Computed values

When β-Li3N [P63/mmc] (temperature: 300, bands: hse06, doping: 19) is calculated with r2SCAN's bands fitted to HSE06's (with spin-orbit coupling), the HSE06+SOC band gap of the bands used (negative for band overlap) is 2.27 eV.

When Sn2LiNa3O6 [C2/m, no. 12] is calculated with DFT-r2SCAN, the distance to the convex hull is 0.0 meV atom⁻¹, the atomisation energy per atom is 4.33 eV/atom, the ρ is 4.94 g/cm3 and the formation energy with SOC is -1.963 eV/atom.

We ran DFT-r2SCAN on CsCrO4H [P21/c, no. 14] and found that its formation energy from the elements is -1.81 eV/atom.

When Hg3Cd3S2Se4 [P3m1, no. 156] is calculated with DFT-r2SCAN, the average volume per atom is 28.1 Å^3/atom.

We ran evGW0@PBEsol on Al3GaN4 [R3m, no. 160] (at 8 GPa) and found that its computed electronic band gap is 4.26 eV. Experimentally, Al0.75Ga0.25N (alloy, wurtzite, P63mc) has a band gap of 5.25 eV (film, 300 K, deep-UV photoluminescence).

We ran DFT-r2SCAN on AgBaF5 [C2/c, no. 15] and found that its distance to the convex hull is 35 meV atom⁻¹, its atomisation energy per atom is 3.81 eV/atom and its ρ is 5.28 g/cm3.

When SnSe2 [Pa-3] is calculated with DFT (LDA), the energy difference ΔE with respect to the I4/mcm phase is 33.69 meV atom⁻¹.

When Yb2NpO6 [P42/mnm] is calculated with DFT-r2SCAN, the me* (DOS) is 24 m_0, the conduction-band effective DOS at 300 K is 3e+21 cm^-3, the splitting between the lowest CB and the next like-spin CB is 0.00 eV, the hole density-of-states effective mass is 29 m_0, the valence band effective density of states Nv at 300 K is 4e+21 cm^-3 and the energy offset ΔE to the next same-spin valence band is 0.00 eV.

We ran DFT-HSE06 on Zr3HfO8 [I-42m, no. 121] (-0.75% biaxial strain in the (100) plane) and found that its computed electronic band gap is 5.66 eV.

When a substitutional niobium impurity at the tungsten site (Nb(W)) in WMg3O6 [R-3, no. 148] (site 3a at 0 0 0) is calculated with r2SCAN with HSE06 band edges, the emission linewidth at 300 K for electron capture by the 0 charge state is 0.72 eV.

We ran r2SCAN+rVV10 on BiCa3As [Pmmn, no. 59] and found that its square root of the per-axis mean-square displacement (MSD) of Ca at 298 K is 0.126 Å, its square root of the per-axis mean-square displacement (MSD) of Bi at 298 K is 0.111 Å and its square root of the per-axis mean-square displacement (MSD) of As at 298 K is 0.094 Å.

We ran DFT-PBEsol on Ga3N2As [R3, no. 146] and found that its formation energy from the elements is -0.21 eV/atom.

When SrPd6Al12 [R-3m] is calculated with DFT-r2SCAN, the density of states at the Fermi level is 0.19 per eV per atom.

We ran DFT-r2SCAN on BaSb2O6 [P-31m, no. 162] (at 300 K) and found that its cubic anharmonicity of the forces at classical thermal amplitudes as a percentage of the harmonic term is 13, its four-phonon scattering as a percentage of all scattering of heat-carrying phonons is 7 and its percentage contribution of tunneling to thermal conductivity is 2.

When the (01-12) surface of Al6C3N2 [R-3m] (ending in N over 2 Al) is calculated with DFT-r2SCAN, the direction-averaged surface stress (tensile positive) is 3.8 N/m.

When Mg2AlO5B [Pbam, no. 55] (temperature: 300) is calculated with Boltzmann equation in r2SCAN, the r2SCAN BTE lattice thermal conductivity at 300 K, averaged over x, y and z is 19.14 W/m·K, the lowest directional κL at 300 K (r2SCAN) is 12.14 W/m·K, the lattice thermal conductivity anisotropy κ_max/κ_min at 300 K (r2SCAN) is 2.4, the mean relative phonon linewidth at 300 K (r2SCAN) is 1.0 % and the off-diagonal fraction κOD/κL at 300 K (BTE, r2SCAN) is 6.00 %.

We ran DFT-r2SCAN on Ir2Sr4O9 [P321, no. 150] and found that its ρ is 6.67 g/cm3, its decomposition energy (negative if stable) is 36 meV atom⁻¹ and its atomisation energy per atom is 5.25 eV/atom.

When Sr(N3)2 [Fddd] is calculated with DFT-r2SCAN, the formation energy from the elements is -0.23 eV/atom. In the lab, Sr(N3)2 (Fddd) shows a formation enthalpy of 1.7 kcal/mol, or 0.0105 eV/atom.

We ran DFT-r2SCAN on Sr2BaF6 [I4/mmm, no. 139] and found that its maximum phonon frequency is 373 cm^-1, its ωLO,max at Γ is 373 cm^-1, its average phonon wavenumber is 203 cm^-1, its Debye temperature from the mean phonon frequency is 390 K, its maximum phonon gap width Δω_max is 17 cm^-1 and its phonon zero-point energy EZP is 37.8 meV atom⁻¹.

When MgBe2P2 [P-3m1] is calculated with DFT-r2SCAN, the mean onsite force constant of the magnesium atoms is 68 N/m, the mean onsite force constant of the beryllium atoms is 108 N/m and the mean onsite force constant of the phosphorus atoms is 173 N/m.

When WTaBaCsO6 [F-43m, no. 216] is calculated with DFT-r2SCAN, the bulk modulus B0 is 192 GPa.

When TiNbV4 [F-43m] is calculated with DFT-PBEsol, the isotropic Poisson ratio (VRH) is 0.446, the longitudinal sound velocity vl (polycrystalline) is 5.599 km s⁻¹, the isotropic aggregate VS is 1.749 km s⁻¹ and the Debye temperature from elastic constants is 243.2 K.

We ran r2SCAN+rVV10 on HfAs [P63/mmc, no. 194] and found that its average volume per atom is 19.9 Å^3/atom.

We ran r2SCAN0 on a substitutional arsenic impurity at the sulfur site (As(S)) (next to 2 S) in TlNaS3 [Cm, no. 8] (1 in 18) and found that its computed widest band gap in the vicinity of the Fermi level is 2.156 eV, its computed energy separation between the highest filled and lowest empty states is 2.156 eV, its total magnetization of the cell is 1 μB and its largest atomic spin magnetic moment is 0.303 μB.

We ran DFT-HSE06 on Au on Si's site next to interstitial F in diamond cubic Si [Fd-3m] and found that its (2+/+) defect level above the top of the valence band is 0.15 eV, its (2+/+) defect level below the bottom of the conduction band is 1.00 eV, its (+/0) defect level above the top of the valence band is 0.39 eV, its donor ionization energy (+/0) is 0.75 eV, its acceptor ionization energy (0/-) is 0.90 eV and its (0/-) defect level below the bottom of the conduction band is 0.24 eV.

When C28H24N2O4S4 [P-1, no. 2] is calculated with DFT-HSE06, the computed smallest valence-to-conduction band separation at the same k-point is 1.94 eV and the computed band gap including spin-orbit coupling is 1.73 eV.

We ran HSE06 with spin–orbit coupling on electrons in TlPd3O4 [Fm-3m] and found that its S at carrier concentration 1e+18 cm⁻³ and T = 900 K is -581 μV/K, its S at carrier concentration 1e+19 cm⁻³ and T = 900 K is -384 μV/K, its S at carrier concentration 1e+20 cm⁻³ and T = 900 K is -197 μV/K and its S at carrier concentration 1e+21 cm⁻³ and T = 900 K is -69 μV/K.

When C3H10BF4N [P21/m, no. 11] is calculated with r2SCAN+rVV10, the ⟨V_Bader⟩(C) is 9.3 Å^3, the ⟨V_Bader⟩(H) is 5.4 Å^3, the ⟨V_Bader⟩(B) is 1.0 Å^3, the ⟨V_Bader⟩(N) is 8.9 Å^3 and the ⟨V_Bader⟩(F) is 15.8 Å^3.

When ZnCa [Cmcm, no. 63] is calculated with DFT-r2SCAN, the principal EFG component Vzz at the Ca site is 0.57 ×10²¹ V/m², the ηQ(Ca) is 0.76, the unsigned quadrupole coupling constant (QCC) of Ca is 0.559 MHz, the highest zero-field quadrupole resonance frequency of the Ca nuclei is 0.112 MHz, the principal EFG component Vzz at the Zn site is 3.85 ×10²¹ V/m² and the ηQ(Zn) is 0.72.

When ZnCrO3 [C2/c] is calculated with r2SCAN+U, the distance to the convex hull is 78 meV atom⁻¹ and the ρ is 5.21 g/cm3.

We ran r2SCAN+rVV10 with HSE06 band edges on a missing magnesium atom (v(Mg)) in Mg2Na14Te9 [P-3, no. 147] (remark: further charges may be stable) and found that its zero-phonon line (ZPL) for electron capture at q = -1 is 1.16 eV, its Franck–Condon shift for electron capture at charge -1 is 0.51 eV, its average phonon energy for electron capture in charge state -1 is 19 meV, its Huang–Rhys factor (lower bound) for electron capture in the -1 charge state is 27.3, its configuration-coordinate crossing-point barrier for electron capture by the -1 charge state is 0.21 eV and its peak emission energy Eem for electron capture at charge -1 (if radiative) is 0.65 eV.

When NpHS [P-6m2] is calculated with DFT-HSE06, the computed smallest valence-to-conduction band separation at the same k-point is 1.01 eV.